Formula  Space group  Case  Method  Remark  Total (electronic + ionic) dielectric constant  lab value
calcium aluminum oxide (CaAl₄O₇)  C2/c  -  r²SCAN+D4  -  9  static permittivity 8.45 (powder, microwave dielectric measurement)
calcium zinc oxide (CaZn₃O₄)  Cm  -  r2SCAN meta-GGA  -  9  -
cesium thallium oxide (CsTlO₂)  R3̄m  (0001) biaxial strain, ε = -2.25%  r2SCAN meta-GGA  -  15  -
ordered In₀.₅Al₀.₅Te  I4̄2d  -  DFT (PBEsol)  -  29  -
lithium copper gallium selenide (LiCuGa₂Se₄)  I4̄  -  r2SCAN meta-GGA  -  10  -
HfZr₂SiO₈  P4̄2m  same cell size and shape as HfZr₂TiO₈  DFT (PBEsol)  -  21  -
α′-NaV₂O₅  -  -  r²SCAN+D4, with PBEsol+U's ε∞  -  13  static permittivity 10.2 (single crystal, along a, far-infrared interference fringes at 1.2 THz)
yttrium platinum antimonide (YPtSb)  F4̄3m  -  r2SCAN meta-GGA  -  19  -
CrB₂O₆  Ibam  -  r2SCAN meta-GGA  has imaginary modes  15  -